Calculated properties

[DFT (r2SCAN)] AcBGa₂O₆ (C2/c): calculated bandgap = 3.8 eV
[MVS] GeSi6C (Amm2), +1.5% uniaxial strain along [001]: calculated bandgap = 0.0 eV
[DFT (r2SCAN)] MgO₄S (Pmn2₁): calculated bandgap = 6.7 eV
[r2SCAN50] CsCdP (P63/mmc): calculated bandgap = 3.2 eV
[hybrid DFT (HSE06)] bismuth cadmium neptunium oxide Bi₂CdNpO₈ (Cmmm): calculated bandgap = 0.0 eV
[hybrid DFT (HSE06)] barium strontium molybdenum nitride Ba₇Sr₅Mo₄N₁₆ (P2₁): calculated bandgap = 3.1 eV
[hybrid DFT (HSE06)] Au₂BiP (I-42d), in the In₂PBi lattice: calculated bandgap = 0.0 eV
[hybrid DFT (HSE06)] NaAu3TiS4 (P-43m): calculated bandgap = 1.2 eV
[AM05] magnesium thallium gallium nitride Mg₆TlGaN (F-43m): calculated bandgap = 0.0 eV
[r2SCAN+rVV10] thallium bismuth uranium selenide Tl₃Bi₃USe₈ (R-3m): calculated bandgap = 0.6 eV
[GW (G₀W₀@r2SCAN)] cubic K₂O₃Sn₂: calculated bandgap = 2.6 eV
[HSEsol] cadmium mercury beryllium sulfide CdHgBe₅S₇ (R3m): calculated bandgap = 2.2 eV
[hybrid DFT (HSE06)] ytterbium copper tungsten oxide YbCuW₂O₈ (P2/c): calculated bandgap = 1.8 eV
[vdW-DF-cx] B₂Ba₂CdO₆ (R-3m): calculated bandgap = 3.2 eV
[hybrid DFT (HSE06)] Sc-Rh-Ni-Ga compound Sc₄Rh₂NiGa (R-3m), (10-10) slab, 3.9 Å thick film: calculated bandgap = 0.0 eV
[DFT (LDA)] Au-Cu-In compound AuCu₄In (P3m1): calculated bandgap = 0.0 eV
[DD-RSH-CAM with spin-orbit coupling] silver tin chloride Ag₂SnCl₆ (R-3): calculated bandgap = 4.9 eV
[hybrid DFT (HSE06)] cubic O₃Tm₂ (remark: 4f levels left out): calculated bandgap = 5.6 eV; vs measured: band gap = 5.4 eV
[hybrid DFT (HSE06)] lithium holmium yttrium telluride Li₃Ho₂YTe₆ (C2/m) (remark: 4f levels left out): calculated bandgap = 1.6 eV
[hybrid DFT (HSE06)] magnesium zinc beryllium telluride MgZnBe₂Te₄ (I-4): calculated bandgap = 2.9 eV
[mBEEF] Ti-Ta-Cu compound Ti₂TaCu₆ (P6/mmm): calculated bandgap = 0.0 eV
[hybrid DFT (HSE06)] Br₄K₆O (R-3c): calculated bandgap = 3.0 eV
[GW (G₀W₀@PBE)] Ba2BiTaO6 (R-3): calculated bandgap = 3.4 eV; vs measured: Ba2BiTaO6 (R-3): band gap = 3.2 eV (film, 40 nm, optical absorption)
[hybrid DFT (HSE06)] Ag₂KSbSe₄ (I-42m), ε_biax = -1% in the (100) plane: calculated bandgap = 1.1 eV